Simulation summary

Q: What does DFT-r2SCAN give for tetragonal Hf2TiPt4Sb4 in I-42m, no. 121?
A: The in-plane (ab) electron effective mass is 0.32 m_0 and the c-axis electron effective mass is 0.91 m_0.

Measurements on Ga2O3 (R-3c) find a bulk modulus of 220 GPa (powder, synchrotron X-ray diffraction in a diamond-anvil cell).
Q: What does DFT-r2SCAN give for corundum-type gallium sesquioxide?
A: The K_0 is 233 GPa.

Task: estimate the HISS result for rhombohedral TiTa4 in R-3m, no. 166 (biaxially strained by -2.4% in the (0001) plane).
Answer: density of states within about 0.2 eV of the Fermi energy 0.918 states/eV per atom, strain energy E_s 26.18 meV atom⁻¹ and ⟨σ_∥⟩ (tension positive) -10.30 GPa

Q: What does DFT-r2SCAN give for monoclinic TlAgBeF4 in P21/m, no. 11?
A: The energy above the convex hull is 0.0 meV atom⁻¹, the cohesive energy is 4.17 eV per atom, the ρ_calc is 6.57 g cm⁻³ and the ΔE_f with SOC is -2.389 eV per atom.

Task: estimate the HSE06 with spin–orbit coupling result for CB electrons in tetragonal Cd4BeSe5 in I-4, no. 82.
Answer: Seebeck coefficient at 900 K and a carrier concentration of 1e+18 cm⁻³ -388 μV/K, Seebeck coefficient at 900 K and a carrier concentration of 1e+19 cm⁻³ -201 μV/K and Seebeck coefficient at 900 K and a carrier concentration of 1e+20 cm⁻³ -69 μV/K

Task: estimate the PBEsol+DMFT result for KVHFI2 in Pmmm.
Answer: largest screened d-shell local moment in the paramagnetic phase 2.136 μ_B and largest unscreened (instantaneous) d-shell local moment 2.351 μ_B

Task: estimate the r2SCAN+rVV10 with HSE06 band edges result for P-4m2 AlInP2(100) [zincblende (110)] on P-4m2 AlGaAs2(100) [zincblende (110)] (remark: not checked against measurements).
Answer: valence band offset of AlInP2 with respect to AlGaAs2 -0.43 eV and conduction band offset of AlInP2 with respect to AlGaAs2 0.00 eV

Q: What does r2SCAN+rVV10 give for monoclinic K2PmSmS4 in P2/m, no. 10?
A: The b-axis hole mass m_h,b is 0.65 m_0, the m_h* along a is 0.66 m_0 and the hole effective mass perpendicular to the ab plane is 3.3 m_0.

Q: What does B3LYP give for tetragonal ordered Ga0.5Al0.5P in P-4m2, no. 115?
A: The clamped-ion dielectric permittivity ε(∞) is 8.07, the lowest optical phonon frequency at Γ is 139 1/cm and the maximum zone-center phonon frequency with LO-TO splitting is 470 1/cm.

Q: What does r2SCAN+rVV10 give for orthorhombic BaTmAgSe3 in Cmcm, no. 63?
A: The electron mass parallel to the a-axis is 0.36 m_0, the m_e*[010] is 0.97 m_0 and the c-axis electron effective mass is 1.0 m_0.

Task: estimate the perturbation theory (r2SCAN) result for tetragonal NaInTe2 in I-42d, no. 122 (temperature: 300, bands: hse06, carriers: electrons, doping: 19).
Answer: electronic contribution to the dielectric constant as entered in AMSET 5.7

Task: estimate the r2SCAN+DMFT at 600 K with J = 0.1 eV and a fixed double counting result for NiPd5Te in P4/mmm (j: 0.1, double counting: fixed, bands: r2scan, kelvin: 600).
Answer: magnetic-ion share of the DMFT DOS at the gap edge where that share is smaller (0 if gapless or if a wide band sets the gap) 0.00 %

Q: What does r2SCAN with HSE06 band edges give for antisite magnesium on the tin sublattice (Mg_Sn) in orthorhombic Mg2SnGeN4 in Pmn21, no. 31?
A: The zero-phonon energy for electron capture at a centre of charge -1 is 1.14 eV, the relaxation energy for electron capture in charge state -1 is 0.57 eV, the average phonon energy for electron capture in charge state -1 is 61 meV, the lower bound on the HR factor for electron capture at charge -1 is 9.4, the configuration-coordinate crossing-point barrier for electron capture by the -1 charge state is 0.14 eV and the peak photon energy emitted if electron capture by the -1 charge state is radiative is 0.56 eV.

Task: estimate the r2SCAN+rVV10 result for monoclinic SiS2 (silicon(IV) sulfide) in C2, no. 5.
Answer: effective hole mass along a direction 11° from the a axis 1.1 m_0, b-axis hole mass m_h,b 1.8 m_0 and hole eff. mass (11° from ab-plane normal) 3.5 m_0

Q: What does DFT-r2SCAN give for La5YCo3 in C2/m?
A: The electric field gradient V_zz at Y is 7.05 ×10²¹ V/m² and the Y-site field-gradient asymmetry parameter is 0.65.

Q: What does DFT-HSE06 give for rhombohedral NdMgPO in R-3m, no. 166 ((11-20)-plane biaxial strain: +1.6%, cell clamped out of plane)?
A: The calculated bandgap energy is 2.4 eV.